The point defect Va_As in Ca₃AsCl₃ (space group Pm3̄m) (at the chemical potential limit most favorable to the defect) was studied in r²SCAN+rVV10 with HSE06 band edges (remark: further charges may be stable), where its formation energy with Fermi level in mid gap equals 0.08 eV.
Within r²SCAN+rVV10, InLa₃Se₆ (space group Cmc2₁) is found to have an electrons per atom (filled shells, Se 4p) of 4.6 and a band centre from the valence band top (filled shells, Se 4p) of -1.65 eV.
CuAlTe2 (space group I-42d) was studied in HSE06+D3, where its calculated least direct gap equals 2.26 eV, its density equals 5.46 g/cm³ and its energy above competing phases equals -46 meV/atom. Experiment gives it a band gap of 2.06 eV (chalcopyrite, 300 K) and a density of 5.5 g/cm³ (chalcopyrite).
CuRh(SO4)2 (space group C2/m) was studied in r2SCAN, where its shear modulus equals 26.2 GPa, its Young's modulus equals 69.2 GPa, its Poisson ratio equals 0.32, its density equals 4.31 g/cm³, its hydrostatic bulk modulus equals 51.2 GPa and its universal anisotropy index equals 4.3.
CdYCsSe₃ (space group Cmcm) was studied in rev-vdW-DF2, where its volume equals 31.1 Å³ per atom. Measurements on it find a volume of 30.91 Å³/atom (153 K, diffraction).
NaLiWF6 (space group C2/c) was studied in r²SCAN+U, where its site moments (W) equals 0.93 μB.
Within r²SCAN+rVV10 shifted to the HSE06 gap, C₂₀H₂₄CuN₂O₄ (space group P1̄) is found to have a refractive index at 589 nm (at 61° from a) of 1.54, a refractive index at 589 nm (at 30° from b) of 1.84 and a refractive index at 589 nm (at 32° from a) of 1.88.
Within r²SCAN with spin–orbit coupling, free carriers (electrons) in strontium lanthanum aluminate (space group I4mm) is found to have a highest power factor over relaxation time (300 K) of 3.5 ×10¹⁰ W/(m K² s), a highest power factor over relaxation time (600 K) of 9.4 ×10¹⁰ W/(m K² s) and a highest power factor over relaxation time (900 K) of 16 ×10¹⁰ W/(m K² s).
Within r²SCAN+U+rVV10 shifted to the HSE06 gap, LiFe2I2Br6 (space group P-1) is found to have a refractive index at long wavelengths of 2.13, an electronic permittivity of 4.53, a refractive index at 589 nm of 2.44, a birefringence at long wavelengths of 0.317, a birefringence at 589 nm of 0.628 and an onset of direct absorption at 1 per μm of 1.49 eV.
two-layer pseudowollastonite (calcium metasilicate) was studied in HSE06, where its calculated band gap equals 6.52 eV.
F-43m BN(100) on P4mm BaTiO3(100) was studied in r²SCAN+rVV10 with HSE06 band edges, where its valence offset (film less substrate) equals 1.42 eV and its conduction offset (film less substrate) equals 3.93 eV.
CdLaSbS (space group R3̄m) was studied in r2SCAN, where its hole mass (harmonic mean over directions) equals 0.437 m_e.
the PtO₂(110) (Pnnm)/MoS₂(0001) (P6₃/mmc) interface was studied in r²SCAN+rVV10 with HSE06 band edges, where its valence offset (film less substrate) equals -1.02 eV and its conduction offset (film less substrate) equals -0.35 eV.
Within r²SCAN+rVV10, Fm-3m InTe(100) on Ia-3d Y3Al5O12(100), fit 2 (remark: this method failed a lab check: work of separation) is found to have a work of separation of 0.809 J/m².
Zn₃CuBa (space group Pm3̄m) was studied in r2SCAN, where its formation energy equals -0.09 eV per atom.
Interstitial H in InGeO3 (space group P-31m) (in the growth that favours it most) was studied in r²SCAN with HSE06 band edges, where its formation energy with Fermi level in mid gap equals 0.15 eV.
PuBrCl₂ (space group Cc) was studied in r²SCAN+U, where its field gradient Vzz (Br) equals -10.5 ×10²¹ V/m², its field gradient's asymmetry (Br) equals 0.24, its quadrupole coupling size (Br) equals 78.4 MHz and its highest NQR line (Br) equals 39.6 MHz.
CuPt (space group P6₃/mmc) was studied in EAM (force field), where its highest zone-centre vibration of the computed cell equals 239.4 cm⁻¹.
Within r2SCAN, NbNi4Ir (space group F-43m) is found to have a shear modulus of 134 GPa, a Young's modulus of 344 GPa, a Poisson ratio of 0.28, a density of 12 g/cm³, a hydrostatic bulk modulus of 262 GPa and a universal anisotropy index of 0.00.
chalcopyrite silver gallium sulfide was studied in r²SCAN0, where its calculated least direct gap equals 3.31 eV. In the lab, it shows a band gap of 2.63 eV (chalcopyrite, direct).
Zn₃Au₄La₂Ge (space group P4̄m2) was studied in r2SCAN, where its formation energy equals -0.62 eV per atom.
Within r2SCAN, HfCu₂Sr₂S₅ (space group C2/m) is found to have a shear modulus of 34.0 GPa, a Young's modulus of 86.4 GPa, a Poisson ratio of 0.27, a density of 5.16 g/cm³, a hydrostatic bulk modulus of 62.1 GPa and a universal anisotropy index of 0.62.
Within HSE06, Bi2Al4O9 (space group Pbam) (temperature: 300) is found to have a lattice thermal conductivity in its best direction at 300 K by the Boltzmann equation in HSE06 of 9.52 W/(m K), a mean lattice thermal conductivity with one isotope of each element at 300 K by the Boltzmann equation in HSE06 of 8.86 W/(m K), a share of the heat-carrying phonons' scattering that is by four-phonon collisions at 300 K by the Boltzmann equation in HSE06 of 4.3 %, a free path beyond which half of the heat is carried at 300 K by the Boltzmann equation in HSE06 of 111.0 nm, a lattice thermal conductivity along a at 300 K by the Boltzmann equation in HSE06 of 7.92 W/(m K) and a lattice thermal conductivity along b at 300 K by the Boltzmann equation in HSE06 of 9.05 W/(m K).
Within r2SCAN, Ga₂InMg₂ (space group P4/mbm) is found to have a mean Bader basin volume (Mg) of 6.9 Å³, a mean Bader basin volume (In) of 29.2 Å³ and a mean Bader basin volume (Ga) of 28.9 Å³.
the monolayer MoS₂/Rh(100) interface was studied in r²SCAN+rVV10, where its unrelaxed work of separation equals 1.901 J/m², its spacing equals 2.174 Å, its work function of the contact equals 5.201 eV and its change of vacuum level on adding the sheet equals -0.172 eV.
A neutral Ga vacancy in Sc3Rh2PdGa3 (space group P31m) (27-atom cell, from the pure elements) was studied in PET-OMat-S (machine-learned potential), where its formation energy equals 1.93 eV.
AgPd₃Hf₂ (space group P4mm) was studied in r2SCAN, where its elastic constant (C11) equals 214 GPa, its elastic constant (C12) equals 153 GPa, its elastic constant (C13) equals 117 GPa, its elastic constant (C33) equals 259 GPa, its elastic constant (C44) equals 67.3 GPa and its elastic constant (C66) equals 106 GPa.
Within r2SCAN, Pt₂PdZr (space group P4/mmm) is found to have an elastic constant (C11) of 331 GPa, an elastic constant (C12) of 160 GPa, an elastic constant (C13) of 172 GPa, an elastic constant (C33) of 338 GPa, an elastic constant (C44) of 125 GPa and an elastic constant (C66) of 114 GPa.
Within GLLB-SC, Ga₂SrTe₄ (space group Cccm) is found to have a hole mass (harmonic mean over directions) of 0.309 m_e.
Within r²SCAN+U, VGaMgO₄ (space group P4₁) is found to have an electron density of states mass of 20 m_e, an effective density of conduction states at 300 K of 2.2e+21 per cm³, a distance to the next conduction band of its spin of 0.00 eV, a hole mass of 41 m_e, a hole density of states mass of 18 m_e and an effective density of valence states at 300 K of 1.9e+21 per cm³.
Within r2SCAN, MgP₂ (space group P4₃2₁2) is found to have a mean on site force constant (Mg) of 96 N/m and a mean on site force constant (P) of 187 N/m.
Cu2Ga2SeS3 (space group C2) was studied in r²SCAN with spin–orbit coupling (remark: The undoped crystal's own electrons and holes change the coefficient by 10 μV/K or more up to 10¹⁸ per cm³ at 900 K, and the second set's often at heavier doping and lower temperature too. Those values hang on the gap, and on giving electrons and holes the same relaxation time. r2SCAN usually makes a gap too narrow. HSE06 gives these bands a gap of 1.93 eV), where its undoped conductivity over relaxation time (600 K) equals 0.00013 ×10¹⁸ per Ω m s and its undoped conductivity over relaxation time (900 K) equals 0.0083 ×10¹⁸ per Ω m s.